Compound & Space group & System & Functional & Remark & Result & measured \\
\hline
Ba3 Pt7 Sn2 & R$\bar{3}$m & - & r²SCAN & - & ε$_2$^inter(3 eV) 10; ε$_2$^inter(5 eV) 7.0 & - \\
La1 Np1 O6 Sr2 & P2$_1$/c & - & r2SCAN shifted to the HSE06 gap & - & principal refractive index at 589 nm (axis inclined 58° to c) 1.95; index of refraction along b at a wavelength of 589 nm 1.97; refractive index at 589 nm in a direction 23° from the a axis 1.98 & - \\
NbZn2Ga & P4/mmm & -0.75% uniaxial strain along [100] & r²SCAN & - & lowest q = 0 optical phonon frequency ν$_{opt}$ (minus sign if imaginary) 149.1 cm-1 & - \\
Ti1 Zr3 & Cmcm & - & r²SCAN & - & formation energy 0.06 eV/atom & - \\
Al2 I8 Mg1 Sb4 & P$\bar{3}$m1 & - & r2SCAN+rVV10 & - & average volume per atom 37.3 A^3/atom & - \\
Cl6 K1 Sc1 Zn1 & P$\bar{3}$1c & - & HSE06 & - & computed E$_g$ 5.33 eV & - \\
Ca2PdAuAl4 & Amm2 & - & r²SCAN & - & L* value 75; CIELAB a* 3; b* coordinate in CIELAB colour space -4; C* 5 & - \\
Ce2InGe2 & P4/mbm & - & r²SCAN & - & average interband contribution to Im(ε) in the 800–2500 nm range 30 & - \\
B2 ScIr & - & neutral iridium vacancy (V$_{\mathrm{Ir}}$), periodic cell with 32 atoms & BEEF-vdW & doubtful: the moment doesn't fit the electron count, so bands are partly filled on this k-mesh & computed energy of the lowest unoccupied state relative to the highest occupied state 0.000 eV & - \\
Nb1 O5 V1 & Cc & +3% uniaxial deformation along [010] & r²SCAN & - & longest O–X distance (X = first-shell neighbor) 2.169 Å; mean strain normal to the load axis -0.761 % & - \\
ZrGeTe4 & Cmc21 & electrons & r2SCAN with spin–orbit coupling & The undoped crystal's own electrons and holes change the coefficient by 10 μV/K or more up to 10¹⁹ per cm³ at 600 K and up to 10¹⁹ at 900 K, and the second set's often at heavier doping and lower temperature too. Those values hang on the gap, and on giving electrons and holes the same relaxation time. r2SCAN usually makes a gap too narrow. HSE06 gives these bands a gap of 0.62 eV & Seebeck coefficient at room temperature and a carrier concentration of 1e+18 cm⁻³ -456 μV/K; Seebeck coefficient at room temperature and a carrier concentration of 1e+19 cm⁻³ -264 μV/K; Seebeck coefficient at room temperature and a carrier concentration of 1e+20 cm⁻³ -117 μV/K; Seebeck coefficient at room temperature and a carrier concentration of 1e+21 cm⁻³ -30 μV/K & - \\
Ni14 Sn1 V1 & P4/mmm & - & r²SCAN & - & shortest Ni–Ni distance 2.43 Å; NN Ni–Sn separation 2.52 Å; NN V–Ni separation 2.52 Å & - \\
Bi2 Ge1 O5 & Cmc2$_1$ & germanium-on-bismuth antisite (Ge$_{\mathrm{Bi}}$) & r2SCAN with HSE06 band edges & - & (3+/1+) transition level above the valence band 0.76 eV; (3+/1+) transition level below the conduction band 3.00 eV; (1+/1-) transition level above the valence band 2.36 eV; (1+/1-) transition level below the conduction band 1.40 eV & - \\
Mg(OH)F (magnesium hydroxyfluoride) & Pnma & - & r²SCAN & - & conduction-band density-of-states effective mass 0.49 m₀; N$_c$ at room temperature 8.6e+18 per cm³; spacing of the two lowest CBs 1.52 eV; m$_h$* 2.2 m₀; m*$_{DOS}$,h 5.7 m₀; N$_v$ at room temperature 3.4e+20 per cm³ & - \\
Nd2 Pa1 Rb2 Se6 & C2/m & - & r2SCAN+rVV10 & - & conduction-band density-of-states effective mass 1.3 m₀; N$_c$ at room temperature 3.9e+19 per cm³; energy difference from the first conduction band to the next with the same spin 0.01 eV; exchange splitting between the conduction band minima of the two spin channels 0.08 eV; m*$_{DOS}$,h 12 m₀; N$_v$ at room temperature 1e+21 per cm³ & - \\
amorphous Al57Hf43 oxynitride with 50% N & - & - & r2SCAN+rVV10 & a learned potential made the glass & average Z*(Al) 2.83 e; average Z*(Hf) 4.54 e; average Z*(N) -2.82 e; average Z*(O) -2.36 e & - \\
Cl1 Nd1 S1 & P4/nmm & - & GGA-PBEsol & - & formation energy -2.13 eV/atom & - \\
Ge2 Ir7 La3 & R$\bar{3}$m & - & r²SCAN & - & worst-axis resistivity scaling figure of merit ρ$_0$ × λ 22.4 ×10⁻¹⁶ Ω m² & - \\
Cr1 Mg4 S5 & Cc & - & HSE06 & - & computed E$_g$ 1.90 eV & - \\
Ba1 In2 Mg1 Zn1 & I$\bar{4}$m2 & - & r²SCAN & - & absorption cross section per unit volume of a small sphere in water from 400 to 700 nm 17 μm²/μm³; absorption cross section per unit volume of a small sphere in water from 700 to 1350 nm 7.1 μm²/μm³ & - \\
Au1 Ba2 O6 Sc1 & Fm$\bar{3}$m & - & r²SCAN & - & E_above_hull 1 meV atom⁻¹; atomisation energy per atom 5.17 eV/atom; ρ 7.41 g/cc; spin-orbit-corrected formation energy per atom -2.337 eV/atom & - \\
Sb(N3)3 & P-1 & (001) surface & r2SCAN+rVV10 & - & surface energy γ 0.23 J/m² & - \\
Ca6 Ir1 Zn1 & Amm2 & - & r²SCAN & - & worst-axis resistivity scaling figure of merit ρ$_0$ × λ 31.4 ×10⁻¹⁶ Ω m²; spin polarization of the current 5 % & - \\
Co1 Pt3 & Pm$\bar{3}$m & - & GGA-PBEsol & - & mean density of states in a window of roughly ±0.4 eV centred on E$_F$ 1.331 states/eV per atom; near-E$_F$ spin polarization -42.64 %; largest atomic spin magnetic moment 1.943 μ_B & ordered moment = 1.64 μB (for Co, polarized neutron diffraction) \\